crystal & symmetry & system & theory & result & measured \\
\hline
calcite-type ZnCO$_3$ & - & - & DFT (PBEsol) & calculated direct band gap 4.541 eV & - \\
Zn$_2$InAlO$_5$ & P6$_3$/mmc & -1% biaxial strain in the (0001) plane & r2SCAN meta-GGA & strain along the (0001) plane normal 0.827 % & - \\
Tl$_5$Se$_3$ & R-3m & - & DFT (PBEsol) & magnetization M 0.00 μB/atom & - \\
La$_2$RhCuAs$_2$ & P-6m2 & - & DFT (PBEsol) & magnetization M 0.00 μB/atom & - \\
IrSI & Pnma & - & r2SCAN+rVV10 & density 8.09 g/cc; E$_{hull}$ (compound itself excluded from the hull) 121 meV atom⁻¹; cohesive energy 4.30 eV/atom & - \\
K2ZrSe3 & C2/m & - & r2SCAN meta-GGA & calculated Kane parameter E$_p$ for the transition across the lowest direct bandgap 0.55 eV & - \\
inverse spinel NiAl$_2$O$_4$ & Imma & - & r2SCAN+U & density 4.43 g/cc; E$_{hull}$ (compound itself excluded from the hull) 60 meV atom⁻¹ & NiAl2O4 (spinel, Fd-3m): density 4.45 g/cm³ \\
Ti$_4$ON$_3$ & Pm-3m & - & r2SCAN meta-GGA & mean atomic volume 9.5 Å^3/atom & - \\
CaPd$_2$Au & P4/mmm & - & r2SCAN meta-GGA & magnetization M 0.00 μB/atom & - \\
CuGaSe$_2$ & Pmc2$_1$ & - & HSE06 hybrid DFT & mean atomic volume 22.2 Å^3/atom & CuGaSe2 (I-42d): volume 21.76 Å³/atom (293 K, diffraction) \\
NiIn & P6/mmm & - & BEEF-vdW & mean atomic volume 18.1 Å^3/atom & - \\
Pb3CGe2 & P3m1 & - & DFT-LDA & lowest Γ-point phonon frequency excluding acoustic modes (imaginary reported as negative) 31.08 1/cm & - \\